{"compound": "Cu2SrSb2", "space_group": "P4/nmm, #129", "measured": "Sommerfeld coefficient 3.9 mJ/(mol K²) (below 3.5 K, by relaxation calorimetry, on a single crystal)", "method": "DFT (r2SCAN)", "energy above hull [meV/atom]": 0.0, "cohesive energy [eV/atom]": 3.44, "states at Fermi level [per eV per atom]": 0.29, "unenhanced Sommerfeld coefficient [mJ/(mol K²)]": 3.40, "density [g/cm³]": 6.79, "formation energy with spin-orbit coupling [eV/atom]": -0.501}
{"compound": "Al6CoGe2", "space_group": "P-6, #174", "method": "PBEsol+DMFT", "electronic heat capacity coefficient γ [mJ/(mol K²)]": 6.156}
{"compound": "BiRhSr", "space_group": "P2_1/m, #11", "method": "PBEsol+DMFT", "electronic heat capacity coefficient γ [mJ/(mol K²)]": 4.554}
{"compound": "Ga9Ru2Y3", "space_group": "Immm, #71", "method": "DFT (r2SCAN)", "energy above hull [meV/atom]": 13, "cohesive energy [eV/atom]": 4.25, "states at Fermi level [per eV per atom]": 0.31, "unenhanced Sommerfeld coefficient [mJ/(mol K²)]": 10.2, "density [g/cm³]": 7.39}